{"compound": "KB2F7", "space_group": "P212121", "system": "start: r²SCAN", "method": "GW (G0W0 from r2SCAN)", "calculated band gap [eV]": 13.96}
{"compound": "GaBP2", "space_group": "R3m", "system": "[0001]–[1-100] shear strain: +3.6%", "method": "DFT (LDA)", "E(ε) − E(0) [meV/atom]": 4.637, "stress in shear [GPa]": 2.660}
{"compound": "AgCd2InSe4", "space_group": "I-4", "method": "r2SCAN with spin-orbit coupling", "energy gap from the r2SCAN meta-GGA with spin-orbit interaction [eV]": 0.56}
{"compound": "RbFeMo2O8 (rubidium iron molybdate)", "space_group": "P-3m1", "method": "PBE+U", "largest local magnetic moment (spin contribution) [μ_B]": 4.086, "experimental value": "RbFeMo2O8 (P-3): ordered moment 3.9 μB (for Fe)"}
{"compound": "In4HgP4S", "space_group": "R3m", "method": "r2SCAN, of the electrons alone, at long wavelengths", "birefringence magnitude": 0.046, "refraction index": 3.081}
{"compound": "cubic cesium antimonide", "space_group": "Fm-3m", "system": "(110) plane strained biaxially by +2.4%, remaining dimensions unchanged", "method": "DFT-PBE", "calculated min. direct gap [eV]": 0.765, "experimental value": "unstrained Cs3Sb (alloy, Fd-3m): band gap 1.6 eV (300 K)"}
{"compound": "FeMnSiN3", "space_group": "Cc", "method": "DFT (r2SCAN)", "atomic volume [Å^3/atom]": 10.9}
{"compound": "Zr3In2S8Br2", "space_group": "C2/m", "method": "r2SCAN+rVV10", "mass per unit volume [g cm⁻³]": 4.15, "E_coh [eV/atom]": 4.79}